Tables give the ionization energy of lanthanum (La) as 538 kJ/mol.

What is the ionization energy of cerium (Ce)? It is 534 kJ/mol.

Praseodymium (Pr)'s ionization energy is 528 kJ/mol.

What is the ionization energy of neodymium (Nd)? It is 533 kJ/mol.